{"compound": "tetragonal Ti4IrZn3", "space_group": "P4/mmm", "system": "on the lattice of Sc4IrZn3", "method": "PBEsol+DMFT", "electronic heat capacity coefficient γ [mJ/(mol K²)]": 21.176}
{"compound": "hexagonal Mn2N", "space_group": "P63/mmc", "system": "+2.4% biaxial strain in the (0001) plane", "method": "PBEsol+DMFT", "electronic heat capacity coefficient γ [mJ/(mol K²)]": 9.459}
{"compound": "monoclinic CuOF", "space_group": "C2/m", "method": "PBEsol+DMFT", "electronic heat capacity coefficient γ [mJ/(mol K²)]": 2.373}
{"compound": "VIr2Zn", "space_group": "P4/mmm", "system": "-2% biaxial strain in the (001) plane", "method": "PBEsol+DMFT", "electronic heat capacity coefficient γ [mJ/(mol K²)]": 8.444}
{"compound": "tetragonal Hf6ZrTiN2", "space_group": "I4/mmm", "method": "PBEsol+DMFT", "electronic heat capacity coefficient γ [mJ/(mol K²)]": 24.27}
{"compound": "tetragonal Ti4N3", "space_group": "I4/mmm", "method": "PBEsol+DMFT", "electronic heat capacity coefficient γ [mJ/(mol K²)]": 10.878}
{"compound": "hexagonal WCoGe", "space_group": "P-62m", "system": "(10-10) surface plane, 10.4 Å film", "method": "PBEsol+DMFT", "remark": "doubtful: the cells may differ in a second way, such as a distortion that only some of them made, so their differences needn't come from the stated change", "electronic heat capacity coefficient γ [mJ/(mol K²)]": 11.097}
{"compound": "rhombohedral TiRu4NiAl2", "space_group": "R-3m", "method": "PBEsol+DMFT", "electronic heat capacity coefficient γ [mJ/(mol K²)]": 14.776}
{"compound": "hexagonal NiSe", "method": "PBEsol+DMFT", "electronic heat capacity coefficient γ [mJ/(mol K²)]": 4.570}
{"compound": "Co3Ni", "space_group": "P63/mmc", "method": "PBEsol+DMFT", "electronic heat capacity coefficient γ [mJ/(mol K²)]": 86.84}
{"compound": "Y3Pd2Al", "space_group": "P4/mmm", "method": "PBEsol+DMFT", "electronic heat capacity coefficient γ [mJ/(mol K²)]": 8.814}
{"compound": "tetragonal ZrNi2Si2", "space_group": "I4/mmm", "method": "PBEsol+DMFT", "electronic heat capacity coefficient γ [mJ/(mol K²)]": 6.480}
{"compound": "trigonal Ti6C", "space_group": "P-31m", "method": "PBEsol+DMFT", "electronic heat capacity coefficient γ [mJ/(mol K²)]": 12.964}
{"compound": "Ru2Rh3Ag3", "space_group": "Pmm2", "method": "PBEsol+DMFT", "electronic heat capacity coefficient γ [mJ/(mol K²)]": 45.312}
{"compound": "B2 TiRu", "space_group": "Pm-3m", "system": "-4.5% uniaxial strain along [111]", "method": "PBEsol+DMFT", "electronic heat capacity coefficient γ [mJ/(mol K²)]": 1.338}
{"compound": "trigonal Mo2C", "space_group": "P-3m1", "experiment": "Mo2C (Pbcn): Sommerfeld coefficient = 5.61 mJ/(mol K²) (at a low temperature, from the heat capacity, on a polycrystal)", "method": "PBEsol+DMFT", "electronic heat capacity coefficient γ [mJ/(mol K²)]": 3.678}
{"compound": "orthorhombic Ni3Sb2", "space_group": "Ibam", "system": "+2% biaxial strain in the (001) plane", "method": "PBEsol+DMFT", "electronic heat capacity coefficient γ [mJ/(mol K²)]": 6.380}
{"compound": "Sc2MnCuSi4", "space_group": "Amm2", "method": "PBEsol+DMFT", "electronic heat capacity coefficient γ [mJ/(mol K²)]": 13.664}
{"compound": "tetragonal YNiSiN", "space_group": "P4/nmm", "method": "PBEsol+DMFT", "electronic heat capacity coefficient γ [mJ/(mol K²)]": 4.420}
{"compound": "tetragonal Rh6CuNiAl4", "space_group": "I4/mmm", "system": "-0.75% biaxial strain in the (100) plane", "method": "PBEsol+DMFT", "electronic heat capacity coefficient γ [mJ/(mol K²)]": 30.01}
{"compound": "rhombohedral IrCo3Ru", "space_group": "R3m", "method": "PBEsol+DMFT", "electronic heat capacity coefficient γ [mJ/(mol K²)]": 40.450}
{"compound": "tetragonal MnIr3", "space_group": "P4/mmm", "system": "+1.5% biaxial strain in the (110) plane", "method": "PBEsol+DMFT", "remark": "not the ground state", "electronic heat capacity coefficient γ [mJ/(mol K²)]": 27.984}
{"compound": "rhombohedral MoB3", "space_group": "R-3m", "method": "PBEsol+DMFT", "electronic heat capacity coefficient γ [mJ/(mol K²)]": 1.180}
{"compound": "trigonal TiSeTe", "space_group": "P-3m1", "method": "PBEsol+DMFT", "electronic heat capacity coefficient γ [mJ/(mol K²)]": 3.708}
{"compound": "tetragonal V2Ir3Zn", "space_group": "P4/mmm", "system": "at 4.5 GPa", "method": "PBEsol+DMFT", "electronic heat capacity coefficient γ [mJ/(mol K²)]": 15.864}
{"compound": "tetragonal ZrCo2Ge3", "space_group": "I4/mmm", "method": "PBEsol+DMFT", "electronic heat capacity coefficient γ [mJ/(mol K²)]": 8.214}
{"compound": "rhombohedral Sr3Rh7Cu2", "space_group": "R-3m", "system": "at 10 GPa", "method": "PBEsol+DMFT", "electronic heat capacity coefficient γ [mJ/(mol K²)]": 32.26}
{"compound": "rhombohedral V4N3", "space_group": "R-3m", "system": "on the lattice of Ti4N3", "method": "PBEsol+DMFT", "electronic heat capacity coefficient γ [mJ/(mol K²)]": 18.676}
{"compound": "trigonal ordered TaW4.5Mo0.5", "space_group": "P-3m1", "system": "-0.8% biaxial strain in the (11-20) plane", "method": "PBEsol+DMFT", "electronic heat capacity coefficient γ [mJ/(mol K²)]": 4.770}
{"compound": "tetragonal NbCo4Ti5", "space_group": "P4/mmm", "system": "on the lattice of NbCo4Al5", "method": "PBEsol+DMFT", "electronic heat capacity coefficient γ [mJ/(mol K²)]": 31.77}
{"compound": "Co2Ni3Al2", "space_group": "C2/m", "system": "(100) surface, 11.2 Å film", "method": "PBEsol+DMFT", "electronic heat capacity coefficient γ [mJ/(mol K²)]": 65.086}
{"compound": "PdNiSn4", "space_group": "P4/mmm", "method": "PBEsol+DMFT", "electronic heat capacity coefficient γ [mJ/(mol K²)]": 7.116}